Calculated properties

r2SCAN+SOC run on tetragonal MnNb2 (I4/mmm) finished: density of electronic states g(E) within roughly 0.2 eV on either side of the Fermi level = 0.479 states/eV per atom
r2SCAN+U shifted to the HSE06 gap run on rhombohedral PbCo3C4O12 (R32) finished: static index of refraction (electronic only) = 1.84, ε∞ = 3.39, optical constant n at 589 nm = 1.87, optical anisotropy Δn in the long-wavelength limit = 0.204, birefringence at 589 nm = 0.218, Vd = 38
r2SCAN+SOC run on (100) tetragonal CdFrP surface (P4/nmm), d_slab = 20.2 Å (remark: doubtful: it includes the strain energy of another functional's geometry) finished: surface energy = 0.41 J/m^2
r2SCAN+U run on rhombohedral CrRbF6 (R-3) finished: conduction-band effective mass = 13.00 m_0
r2SCAN+U+rVV10 run on tetragonal CoCs3Br5 (I4/mcm), neutral Cs monovacancy (V_Cs), Wyckoff position 8h (0.16, 0.66, 0), in the Cs-rich limit finished: total magnetic moment change ΔM = 0.9 Bohr magnetons
DFT-r2SCAN run on ScCr6Ge6 (Amm2) finished: volume = 15.2 Å3/atom
DFT-r2SCAN run on orthorhombic Ru6TaZr5 (Immm) finished: interband part of Im ε(ω) at a photon energy of 3 eV = 21, interband part of Im ε(ω) at a photon energy of 5 eV = 14
r2SCAN+rVV10 run on 1T-hafnium disulphide (P-3m1) (remark: without LO-TO splitting) finished: ω_max(Γ) = 335 cm^-1; vs measured: highest zone-centre phonon = 338 cm⁻¹ (Raman at room temperature)
DFT-r2SCAN run on orthorhombic BiSc3YTe3 (Amm2) finished: computed band-gap energy = 0.00 eV
r2SCAN+rVV10 run on rhombohedral NbSeCl (R3m) finished: volume = 20.9 Å3/atom
DFT-HSE06 run on monoclinic C12H6N4 (P2_1/c) finished: computed minimum direct band gap = 4.27 eV, computed band gap with SOC = 4.14 eV
DFT-r2SCAN run on tetragonal neodymium diselenide (P4/nmm) finished: mean interband ε″ (800–2500 nm) = 0.75
r2SCAN with spin–orbit coupling run on orthorhombic NiZrGe (Pnma), electrons as charge carriers (remark: The undoped crystal's own electrons and holes change the coefficient by 10 μV/K or more up to 10²¹ per cm³ at 300 K, up to 10²¹ at 600 K and up to 10²¹ at 900 K, and the second set's often at heavier doping and lower temperature too. Those values hang on the overlap, and on giving electrons and holes the same relaxation time. HSE06 gives these bands no gap) finished: peak thermoelectric power factor per relaxation time at 300 K = 15 ×10¹⁰ W/(m K² s), peak thermoelectric power factor per relaxation time at 600 K = 31 ×10¹⁰ W/(m K² s), peak thermoelectric power factor per relaxation time at 900 K = 33 ×10¹⁰ W/(m K² s)
DFT-r2SCAN run on BaAl2Ti2O8 (P-3) finished: Frohlich coupling strength for holes = 8.47, mean energy of the longitudinal polar phonons = 50 meV
DFT-r2SCAN run on cubic PdRhMg2 (Fm-3m), neutral Pd monovacancy (V_Pd), Pd-rich regime finished: unrelaxed defect formation energy = 1.99 eV
DFT-r2SCAN run on tetragonal TiZrSb (I4/mmm) finished: average atomic basin volume of zirconium from Bader analysis = 17.4 Å³, average atomic basin volume of titanium from Bader analysis = 14.1 Å³, average atomic basin volume of antimony from Bader analysis = 30.5 Å³
DFT-r2SCAN run on Ag3Ga (P-6m2) finished: 4d-projected electron count per Ag site in the occupied bands = 9.8, DOS-weighted average of E − EF over occupied Ag 4d states = -4.95 eV, 4s-projected electron count per Ga site in the occupied bands = 1.3, DOS-weighted average of E − EF over occupied Ga 4s states = -6.12 eV, 4p-projected electron count per Ga site in the occupied bands = 2.3, DOS-weighted average of E − EF over occupied Ga 4p states = -4.08 eV
r2SCAN+U run on (11-20) rhombohedral VSiF6 surface (R-3), terminated by F over F and F finished: F surface-atom displacement along the outward normal, referenced to the slab center = -0.06 Å
DFT-r2SCAN run on rhombohedral AlScMgO4 (R3m) finished: NLO coefficient d_powder = 0.74 pm/V, max. d_SHG (all polarizations parallel) = 0.98 pm/V, Miller coefficient = 0.053 pm/V
DFT-r2SCAN run on Ca3Ta2Nb4O12 (Pmm2) finished: magnetization M = 0.00 μB per atom
DFT-r2SCAN run on tetragonal GaIrMnTi (I-4m2) finished: largest magnetic moment from the spin density integrated over an atomic sphere = 3.70 Bohr magnetons
DFT-r2SCAN run on cubic copper(I) phosphate (P-43m) finished: real part of the relative permittivity at 633 nm = 4.5, absorptive part ε2 of the complex permittivity for 633 nm light = 1.1
r2SCAN+rVV10 run on (101) tetragonal SnGe2O6 surface (P4_2/mnm) finished: surface energy = 1.22 J/m^2
DFT-HSE06 run on orthorhombic AuPt2ZrHfYSb4 (I2_12_12_1) finished: computed minimum direct band gap = 0.95 eV, computed band gap with SOC = 0.70 eV
DFT-r2SCAN run on CaCu3O4 (Pm-3n), (110) surface, ending in half a plane of CuO2 over Cu, from the bulk band edges finished: VBM depth below vacuum = 5.69 eV
DFT-r2SCAN run on orthorhombic In5Mg6Sr3 (Immm) (remark: metallic, and in good metals electrons carry most of the heat) finished: electronic thermal conductivity LσT at 300 K (Wiedemann–Franz) = 15 W/m·K, B/G = 1.64, longitudinal speed of sound = 3.98 km/s, speed of sound (transverse waves) = 2.31 km/s, mean sound velocity vm = 2.56 km/s, θD = 253 K, theoretical minimum κL = 0.53 W/m·K
r2SCAN with spin–orbit coupling run on BaLaCuO3 (Cmcm), electrons finished: Seebeck coefficient at 300 K and a carrier concentration of 1e+18 cm⁻³ = -623 uV/K, Seebeck coefficient at 300 K and a carrier concentration of 1e+19 cm⁻³ = -425 uV/K, Seebeck coefficient at 300 K and a carrier concentration of 1e+20 cm⁻³ = -226 uV/K, Seebeck coefficient at 300 K and a carrier concentration of 1e+21 cm⁻³ = -56 uV/K
DFT-r2SCAN run on (100) monoclinic MoSr3N4 surface (C2/c) finished: surface energy = 0.95 J/m^2
DFT (LDA) run on tetragonal carbon dioxide (P4_2/mnm), at 6 GPa finished: computed direct band gap = 6.412 eV
MACE-MPA-0 (machine-learned potential) run on orthorhombic NiCo3 (Pmmn) finished: lowest zone-centre optic mode frequency (negative when imaginary) = 134.6 cm^-1
DFT-r2SCAN run on tetragonal GaAu5Mg4 (P4/mmm) finished: Bader partial charge averaged over Mg sites = 1.62 e, Bader partial charge averaged over Au sites = -1.40 e, Bader partial charge averaged over Ga sites = 0.50 e
r2SCAN+U run on triclinic NiCa2SbO6 (P-1) (remark: the magnetic order is undecided) finished: magnetization M = 0.10 μB per atom